When Na2B3 (No. 139) is calculated with HSE06, the theoretical minimum direct band gap is 1.79 eV.
We ran PET-MAD-S 1.6+D3(BJ) (machine-learned potential) on a 2D sheet of 3R-WS2 (3 ML) and found that its energy of cleavage is 0.54 J/m².
When face-centered tetragonal In (under biaxial strain of +1.5% in the (001) plane) is calculated with PBEsol, the phonon-limited basal-plane resistivity at room temperature is 8.642 μΩ-cm, the e-ph resistivity at room temperature (I ∥ c) is 9.033 μΩ-cm, the λep is 1.031 and the electron mean free path (EMFP) at room temperature is 8.377 nm. When unstrained In (I4/mmm) is measured, the resistivity is 8.33 μΩ cm (in the basal plane, 298 K). When unstrained In (fct, I4/mmm) is measured, the electron–phonon coupling constant is 0.834 (tunnelling spectroscopy). When unstrained In (tetragonal, I4/mmm) is measured, the resistivity is 8 μΩ cm (single crystal, along c, 298 K).
We ran PBEsol, harmonic on Sc2HfZrN4 (No. 123) and found that its lowest Γ-point optical phonon frequency (PBEsol, negative if imaginary) is 175 1/cm, its PBEsol wavenumber of the highest mode at q = 0 with no LO-TO correction is 524 1/cm, its min ωph(q) over cell-doubling q (PBEsol, < 0 if imaginary) is 122 1/cm, its most negative phonon frequency (PBEsol, 0 if no imaginary modes) is 0 1/cm, its ω_max (PBEsol phonons) is 606 1/cm and its centroid of the PBEsol phonon density of states is 363 1/cm.
We ran PBE on GeCO4 (C2) (on the lattice of SiCO4) (remark: doubtful) and found that its harmonic mean of the directional hole effective masses is 2.999 mₑ.
When NaMgN (No. 194) is calculated with r2SCAN, the cell volume per atom is 14.5 A^3/atom.
When Mg3Bi2 (R32) is calculated with PBE, the bulk modulus B0 is 26 GPa. In the lab, Mg3Bi2 (trigonal CaAl2Si2-type, P-3m1) shows a bulk modulus of 37 GPa (300 K, equation of state fit to powder XRD).
When CdSb2S3Br2 (No. 12) is calculated with r2SCAN+D4, the ρ_calc is 4.75 g/cm3 and the energy relative to the most stable decomposition products is 3 meV per atom.